- ordered Cs0.5Rb0.5OCN (Pma2, orthorhombic): r2SCAN highest Γ-point phonon frequency without LO–TO splitting 2207 cm⁻¹, Raman efficiency of the most intense line between 120 and 400 cm⁻¹ 67.6 10⁻⁹ per cm and steradian, Raman efficiency summed over all non-longitudinal modes between 120 and 400 cm⁻¹ 210.0 10⁻⁹ per cm and steradian, integrated intensity of the strongest Raman peak between 120 and 400 cm⁻¹ relative to the whole spectrum 15 %
- Pd5Ba (P6/mmm, hexagonal): r2SCAN highest Γ-point phonon frequency without LO–TO splitting 222 cm⁻¹, minimum optical vibrational frequency 58 cm⁻¹, in-phase vibration frequency of Ba and its periodic replicas 87 cm⁻¹
- AlAg2BS4 (I-4, tetragonal): r2SCAN highest Γ-point phonon frequency without LO–TO splitting 603 cm⁻¹, strongest IR peak wavenumber 603 cm⁻¹, fraction of the total IR intensity in the strongest line 40 %, maximum IR mode intensity 1276 km/mol per formula unit, ΣI_IR/V (all modes) 21.63 km/mol per Å³
- InYCs2Br6 (P21/c, monoclinic): r2SCAN+rVV10 highest Γ-point phonon frequency without LO–TO splitting 189 cm⁻¹, frequency of the most intense Raman mode in the 120–400 cm⁻¹ range 167 cm⁻¹, Raman efficiency of the most intense line between 120 and 400 cm⁻¹ 185.5 10⁻⁹ per cm and steradian, Raman efficiency summed over all non-longitudinal modes between 120 and 400 cm⁻¹ 314.3 10⁻⁹ per cm and steradian, integrated intensity of the strongest Raman peak between 120 and 400 cm⁻¹ relative to the whole spectrum 38 %
- PtKCsP2 (Cmcm, orthorhombic): r2SCAN+rVV10 highest Γ-point phonon frequency without LO–TO splitting 510 cm⁻¹, wavenumber of the most intense Raman band 256 cm⁻¹, scattering efficiency S of the strongest band at Raman shifts above 50 cm⁻¹ 4265.9 10⁻⁹ per cm and steradian, differential Raman cross-section per unit volume summed over all non-LO lines above 50 cm⁻¹ 10346.2 10⁻⁹ per cm and steradian, strongest-peak-to-total Raman area ratio A_peak/A_total 41 %
- AcCl3 (P63/m, hexagonal): r2SCAN+rVV10 highest Γ-point phonon frequency without LO–TO splitting 247 cm⁻¹, frequency of the most intense Raman mode in the 120–400 cm⁻¹ range 199 cm⁻¹, Raman efficiency of the most intense line between 120 and 400 cm⁻¹ 52.0 10⁻⁹ per cm and steradian, Raman efficiency summed over all non-longitudinal modes between 120 and 400 cm⁻¹ 160.2 10⁻⁹ per cm and steradian, integrated intensity of the strongest Raman peak between 120 and 400 cm⁻¹ relative to the whole spectrum 30 %
- ZrCaO3 (R3c, rhombohedral): r2SCAN highest Γ-point phonon frequency without LO–TO splitting 769 cm⁻¹, frequency of the most intense Raman mode in the 120–400 cm⁻¹ range 217 cm⁻¹, Raman efficiency of the most intense line between 120 and 400 cm⁻¹ 68.6 10⁻⁹ per cm and steradian, Raman efficiency summed over all non-longitudinal modes between 120 and 400 cm⁻¹ 246.1 10⁻⁹ per cm and steradian, integrated intensity of the strongest Raman peak between 120 and 400 cm⁻¹ relative to the whole spectrum 16 %
- Pd2KRb3O4 (Pmm2, orthorhombic): r2SCAN highest Γ-point phonon frequency without LO–TO splitting 524 cm⁻¹, fraction of the total IR intensity in the strongest line 35 %, maximum IR mode intensity 1400 km/mol per formula unit, ΣI_IR/V (all modes) 22.73 km/mol per Å³
- HgIBr (Cmc21, orthorhombic): r2SCAN+rVV10 highest Γ-point phonon frequency without LO–TO splitting 220 cm⁻¹, frequency of the most intense Raman mode in the 120–400 cm⁻¹ range 151 cm⁻¹, Raman efficiency of the most intense line between 120 and 400 cm⁻¹ 3291.5 10⁻⁹ per cm and steradian, Raman efficiency summed over all non-longitudinal modes between 120 and 400 cm⁻¹ 3663.0 10⁻⁹ per cm and steradian, integrated intensity of the strongest Raman peak between 120 and 400 cm⁻¹ relative to the whole spectrum 81 % [experiment: HgIBr (alloy, Cmc21): highest zone-centre phonon = 226 cm⁻¹ (Raman spectroscopy)]